Calculated properties

## KSmO2 (space group R-3m), +2.25% uniaxial strain along [11-20]
DFT-PBEsol results
magnetic moment: 1.25 μ_B/atom

## Co4N (space group Pm-3m)
TM results
magnetic moment: 1.28 μ_B/atom

## Mg$_3$La$_3$Ca$_2$ (space group Immm, No. 71)
DFT-r2SCAN results
magnetic moment: 0.08 μ_B/atom

## CrSrF$_4$ (space group I4/mcm, No. 140), ferromagnetic configuration
LDA+U results
magnetic moment: 0.67 μ_B/atom

## Rb2CoBr5 (space group Pmmm)
r2SCAN+U+rVV10 results
magnetic moment: 0.00 μ_B/atom

## Eu3Bi2S4F4 (space group I4/mmm)
r2SCAN+rVV10 results
magnetic moment: 1.57 μ_B/atom
measured: saturation moment per atom = 1.291 μB (polycrystal, saturation value of a Brillouin fit to M(H) at 5 K)

## SrRuB (space group P4/nmm)
vdW-DF3-opt2 results
magnetic moment: 0.00 μ_B/atom

## Ti3Mn2Fe (space group P4/mmm), -3% biaxial strain in the (001) plane
DFT-r2SCAN results
remark: doubtful
magnetic moment: 0.26 μ_B/atom